[r2SCAN meta-GGA] Li2EuGeS4 (space group I-42m, No. 121) (remark: without LO-TO splitting): ω_max(Γ) = 396 cm^-1
[HSE06 hybrid DFT] Ga2Al3N5 (space group I4/mmm, No. 139), +2.4% shear strain between [110] and [001]: calculated band gap = 3.33 eV; vs lab value: Ga2Al3N5 (alloy, P63mc): band gap 5.0 eV (film, 10 K, band-edge photoluminescence peak)
[r2SCAN with HSE06 band edges] TlAlSiO4 (space group Pnma), Eu on Tl's site (remark: further charges may be stable): number of singly occupied orbitals in the +2 charge state = 6, number of singly occupied orbitals in the +1 charge state = 7
[r2SCAN+rVV10 and r2SCAN] Te2SO7 (space group Pmn21, No. 31) (remark: signs depend on the cell's orientation): piezoelectric strain coefficient d15 = 24.6 pC/N, piezoelectric strain coefficient d24 = -16.0 pC/N, piezoelectric strain coefficient d31 = 5.4 pC/N, piezoelectric strain coefficient d32 = -1.3 pC/N, piezoelectric strain coefficient d33 = -36.1 pC/N
[r2SCAN+rVV10 with HSE06 band edges] β-vanadium pentoxide (space group P21/m, No. 11), native oxygen interstitial (O_i): (+/2+) CTL above the VBM = 0.48 eV, (+/2+) CTL below the CBM = 2.41 eV, (0/+) CTL above the VBM = 2.00 eV, (0/+) CTL below the CBM = 0.89 eV
[r2SCAN+rVV10 with HSE06 band edges] film of trigonal CaSb2O6(10-12) on tetragonal SrMoO4(001), fit 2: VBO (CaSb2O6 relative to SrMoO4) = 0.0967 eV, CBO (CaSb2O6 relative to SrMoO4) = -0.281 eV
[rigid-ion Morse (force field)] NiAs-type barium oxide, -1% biaxial strain in the (11-20) plane (remark: without LO-TO splitting): ω_max(Γ) = 472 cm^-1; vs lab value: unstrained BaO (Fm-3m): highest zone-centre phonon 146 cm⁻¹ (infrared TO mode)
[r2SCAN+U] LuTiO3 (space group Cc, No. 9): energy of the lowest non-altermagnetic order relative to the lowest altermagnetic order = -10.1 meV per magnetic atom
[r2SCAN+U] Zn2FeAl3O8 (space group R-3m): average Zn vibrational frequency ωav = 198 cm^-1, average Fe vibrational frequency ωav = 272 cm^-1, average Al vibrational frequency ωav = 418 cm^-1, average O vibrational frequency ωav = 504 cm^-1
[r2SCAN meta-GGA] holmium oxysulfate (space group C2/c, No. 15), at 600 K: median free path of the heat carriers = 3.8 nm, thermal-conductivity-weighted median phonon group velocity = 2.2 km/s, median τ of heat-carrying phonons = 2.1 ps
[r2SCAN+rVV10] MoTeS on MoSSe: binding energy between the layers = 17.8 meV Å⁻², d_int = 3.44 angstrom, potential step due to the interface dipole = 0.106 eV
[r2SCAN meta-GGA] tetragonal diplatinum silicide, single gold impurity atom (remark: it replaces Pt; with a chemical potential of -0.92 eV for the replaced atom): E_sol relative to the pure solute element = 0.60 eV